First-principles data

r2SCAN run on MgZnS2 (I-42d) finished: density = 3.03 g/cm³, energy above competing phases = 26 meV/atom, cohesive energy = 3.58 eV/atom
PBEsol run on hcp Re (P6₃/mmc), external pressure of 10 GPa finished: resistivity from phonons at 300 K (in the basal plane) = 12.35 μΩ cm, resistivity from phonons at 300 K (along c) = 8.676 μΩ cm, electron-phonon coupling constant λ = 0.621, electrons' mean free path at 300 K = 6.152 nm; vs experimental value: Re (P63/mmc) at ambient pressure: resistivity = 17.5 μΩ cm (single crystal, in the basal plane, 275 K), electron–phonon coupling constant = 0.46 (by McMillan's formula); Re (hcp, P63/mmc) at ambient pressure: resistivity = 17.63 μΩ cm (single crystal, along c, 300 K)
PBE run on LiNbO₃ (P4mm) finished: energy relative to the R3m structure = -17.51 meV/atom
r2SCAN+rVV10 run on gamma-PdCl2 (P21/c) finished: volume = 21.7 Å³/atom; vs experimental value: PdCl2 (Pnnm): volume = 23.33 Å³/atom (diffraction)
r2SCAN run on Rb₇Pd₄O₈ (C2/m) finished: net magnetic moment = 0.05 μB/atom
GW (G₀W₀@PBE) run on rocksalt CaS (Fm3̄m), +1.6% biaxial (111) strain at constant perpendicular cell length finished: calculated smallest direct gap = 5.037 eV; vs experimental value: unstrained CaS (Fm-3m): smallest direct gap = 5.3 eV
r2SCAN+rVV10 run on Ti₂Nb₅C (C2/m) finished: density = 7.41 g/cm³, energy above competing phases = 45 meV/atom, cohesive energy = 6.66 eV/atom, states at Fermi level = 1.01 per eV per atom
PBE run on ordered Ge₀.₄₃₇₅Si₀.₅₆₂₅ (P3m1), P_Si (site 4 of 9), 1 in every 27 substituted (remark: doubtful) finished: net spin moment of the cell = 0.412 μB, largest spin moment on one atom = 0.023 μB
r2SCAN run on LiZnAlF₆ (P3̄1c) finished: hole self-trapping energy = 1.45 eV
r2SCAN+U run on CeCu3Ir4O12 (Im-3) finished: formation energy = -1.27 eV/atom
PBEsol run on KAg3Cl4 (Pm-3m) finished: formation energy = -0.74 eV/atom
r2SCAN+rVV10 run on RbK₂Bi (Fm3̄m) finished: density = 3.89 g/cm³, energy above competing phases = -19 meV/atom, cohesive energy = 1.83 eV/atom
phonons alone in PBEsol, at 300 K run on SrTl₂ (P6₃/mmc) finished: mean free path of electrons at 300 K = 10.0 nm
PBE run on SrSc₂O₄ (Cmcm) finished: net magnetic moment = 0.00 μB/atom
r2SCAN+U+rVV10 run on Mn₂AsBr (P3̄m1) finished: density = 4.85 g/cm³
LDA run on ZrInN₂ (P4/mmm), 1/1 superlattice finished: formation energy = -1.12 eV/atom
SevenNet-l3i5 (machine-learned potential) run on La₉Pd₂Pt₄ (P1) finished: formation energy = -0.89 eV/atom
PBE+D3(BJ) run on ordered GaSe₀.₅S₀.₅ (P3m1), 2D sheet, 2-layer finished: cleavage energy = 0.31 J/m2
r2SCAN+D4 run on La₂CCl₂ (R3̄m) finished: formation energy = -1.68 eV/atom
PBE run on TiC₂ (P6/mmm) finished: density = 5.01 g/cm³, energy above competing phases = 1115 meV/atom, cohesive energy = 6.44 eV/atom, states at Fermi level = 0.31 per eV per atom
PET-OMat-S (machine-learned potential) run on NiAgCu2 (P4/mmm) finished: bulk modulus = 142 GPa
r2SCAN+rVV10 run on SrSnP (P4/nmm) finished: formation energy = -0.89 eV/atom
MACE-MPA-0 (machine-learned potential) run on hexagonal close-packed Lu, (0001) biaxial strain, ε = +1% finished: volume = 29.4 Å³/atom; vs experimental value: unstrained Lu (P63/mmc): volume = 29.69 Å³/atom (diffraction)
r2SCAN+rVV10 run on CaPdH₂ (P4/mmm) finished: formation energy = -0.62 eV/atom